DFT results

W3SeS4Te (Cm, no. 8) was studied in GFN1-xTB (tight binding) (remark: doubtful: it relaxed to a cell whose proportions differ from the given one's by over 8%), where its mean atomic volume equals 17.7 Å³/atom.

AgGeSb2 (Cc) was studied in r2SCAN+rVV10, where its mean atomic volume equals 25.6 Å³/atom.

Within optB86b-vdW, SnNi2Zr (Fm-3m, no. 225) is found to have a mean atomic volume of 15.4 Å³/atom. Experimentally, it has a volume of 15.45 Å³/atom (diffraction).

Within SevenNet-0 (machine-learned potential), BiAlBa2O6 (Fm-3m, no. 225) is found to have a mean atomic volume of 14.1 Å³/atom.

KGeH3 (P21/m, no. 11) was studied in PBEsol, where its mean atomic volume equals 16.0 Å³/atom.

AlGaNP (R3m, no. 160) ((0001)-plane biaxial strain: -0.5%) was studied in MACE-MPA-0 (machine-learned potential), where its mean atomic volume equals 15.8 Å³/atom.

NpScLi2O6 (R3, no. 146) was studied in r2SCAN, where its mean atomic volume equals 11.3 Å³/atom.

CaTlCsBrI3 (Imm2, no. 44) was studied in r2SCAN, where its mean atomic volume equals 45.6 Å³/atom.